epsilon-indium monoselenide, rhodium substitutional on selenium (site 1 of 2), 1 in 16 / rVV10 / calculated maximum gap around the Fermi energy: 0.432 eV / calculated E_LUMO − E_HOMO: 0.000 eV [experiment: undoped InSe (P-6m2): band gap = 1.31 eV (4 K, near-band-edge photoluminescence peak)]